When a (001) slab of YNbO₄ (yttrium niobate) in P2/c (t_film = 8.0 Å) is calculated with HSE06@PBE, the calculated lowest direct band-gap energy E_dir is 5.677 eV. As measured, bulk YNbO4 (C2/c) has a band gap of 4.1 eV (powder, absorption edge and luminescence excitation). We ran GGA-PBEsol on ordered ZnS₀.₅Te₀.₅ in P4̄m2 and found that its calculated lowest direct band-gap energy E_dir is 0.873 eV. When rock-salt strontium selenide is calculated with GW (G0W0@PBE), the calculated lowest direct band-gap energy E_dir is 4.104 eV. Measurements on it find a smallest direct gap of 4.47 eV (NaCl structure, 2 K, at X). When SnHfO4 in Cmmm is calculated with PBE0@PBE, the calculated lowest direct band-gap energy E_dir is 4.894 eV. When a (112̄0) slab of ordered AlP₀.₅Sb₀.₅ in R3m (t_film = 8.2 Å) is calculated with HSE, the calculated lowest direct band-gap energy E_dir is 1.842 eV. When ordered Ge₀.₂₅Si₀.₇₅ in P4̄m2 is calculated with GW (G0W0@PBE), the calculated lowest direct band-gap energy E_dir is 1.101 eV. We ran GW (G0W0@PBE) on rutile HfO2 in P42/mnm (+1.5% biaxial strain in the (001) plane) and found that its calculated lowest direct band-gap energy E_dir is 5.303 eV. Experiment gives unstrained HfO2 (monoclinic, P21/c) a smallest direct gap of 5.61 eV (powder, 300 K, diffuse reflectance). When Rb₂Te (rubidium telluride) in Fm3̄m (fixed Rb₂Se cell) is calculated with GGA-PBE, the calculated lowest direct band-gap energy E_dir is 2.572 eV. When 6H-silicon carbide in P6₃mc (-2.4% (112̄0) biaxial strain) is calculated with PBE0@PBE, the calculated lowest direct band-gap energy E_dir is 4.806 eV. Measurements on unstrained SiC (3C, F-43m) find a smallest direct gap of 6.0 eV (298 K). We ran HSE on perovskite potassium magnesium fluoride (+0.8% (001) biaxial strain) and found that its calculated lowest direct band-gap energy E_dir is 9.737 eV. When SnO (tin monoxide) in Pbcm is calculated with HSE06@PBE, the calculated lowest direct band-gap energy E_dir is 2.585 eV. Measurements on SnO (P4/nmm) find a smallest direct gap of 2.5 eV. We ran GGA-PBEsol on delafossite CuAlO2 in R-3m (at 2 GPa) and found that its calculated lowest direct band-gap energy E_dir is 2.546 eV. We ran GGA-PBEsol on antifluorite potassium selenide and found that its calculated lowest direct band-gap energy E_dir is 2.257 eV. When lithium oxybromide antiperovskite is calculated with PBE+D3, the calculated lowest direct band-gap energy E_dir is 4.725 eV. When rhombohedral KNbO3 in R3m (-2.25% biaxial strain in the (0001) plane, other dimensions held) is calculated with GGA-PBEsol, the calculated lowest direct band-gap energy E_dir is 2.648 eV. We ran GGA-PBEsol on Hf3ZrO8 in Immm and found that its calculated lowest direct band-gap energy E_dir is 3.692 eV. When sphalerite-type cadmium selenide (+1.6% (001) biaxial strain) is calculated with GW (G0W0@PBE), the calculated lowest direct band-gap energy E_dir is 1.161 eV. As measured, unstrained CdSe (zincblende, F-43m) has a band gap of 1.7 eV (300 K). When NaPF₆ (sodium hexafluorophosphate) in Fm3̄m (+1.5% (001) biaxial strain) is calculated with rSCAN, the calculated lowest direct band-gap energy E_dir is 8.256 eV. When wurtzite gallium nitride in P6₃mc (-2.25% (0001) biaxial strain) is calculated with AM05, the calculated lowest direct band-gap energy E_dir is 2.077 eV. As measured, unstrained GaN (wurtzite, P63mc) has a band gap of 3.39 eV (298 K). When BN (boron nitride) in Fmm2 (+0.5% (010) biaxial strain) is calculated with HSE, the calculated lowest direct band-gap energy E_dir is 5.872 eV. In the lab, BN (hexagonal (layered), P63/mmc) shows a smallest direct gap of 6.42 eV (film, 300 K, photocurrent excitation spectroscopy). When GeSi₂ in P3m1 (fixed SnSi₂ cell) is calculated with GGA-PBE, the calculated lowest direct band-gap energy E_dir is 0.203 eV. When Al₃PAsSb in P3m1 (pressure: 2 GPa) is calculated with GW (G0W0@PBE), the calculated lowest direct band-gap energy E_dir is 1.242 eV. When AlB3N4 in R3m is calculated with PBE+D3, the calculated lowest direct band-gap energy E_dir is 4.071 eV. We ran GW (G0W0@PBE) on cubic barium chloride and found that its calculated lowest direct band-gap energy E_dir is 8.039 eV. We ran GGA-PBEsol on cubic aluminum phosphide and found that its calculated lowest direct band-gap energy E_dir is 3.133 eV. Experimentally, AlP (F-43m) has a smallest direct gap of 3.6 eV (298 K, at zone centre). When MgZn2Se3 in I-4m2 (on the lattice of MgZn2S3) is calculated with HSE06@PBE, the calculated lowest direct band-gap energy E_dir is 3.399 eV. When delta-HAlO₂ in Pmn2₁ (-1.5% (001) biaxial strain) is calculated with GW (G0W0@PBE), the calculated lowest direct band-gap energy E_dir is 9.182 eV. We ran GGA-PBE on CaCSe₃ in R3̄c and found that its calculated lowest direct band-gap energy E_dir is 1.106 eV. When ordered Cd₀.₂₅Zn₀.₇₅O in Cm is calculated with PBE0@PBE, the calculated lowest direct band-gap energy E_dir is 2.679 eV. When Cd0.25Zn0.75O (alloy, P63mc) is measured, the band gap is 2.46 eV (film, near-band-edge luminescence). We ran WC on a 2D slab of ordered Sn₀.₅Ge₀.₅O and found that its calculated lowest direct band-gap energy E_dir is 3.118 eV. When B1 lead sulfide (+3.6% equibiaxial strain in (001), other strain components zero) is calculated with GGA-PBE, the calculated lowest direct band-gap energy E_dir is 0.672 eV. Experiment gives unstrained PbS (rocksalt, Fm-3m) a smallest direct gap of 0.41 eV (300 K). When SrCl₂ (strontium chloride) in Pnnm is calculated with GGA-PBE, the calculated lowest direct band-gap energy E_dir is 5.270 eV. As measured, SrCl2 (Fm-3m) has a band gap of 7.5 eV (Cl K and L2).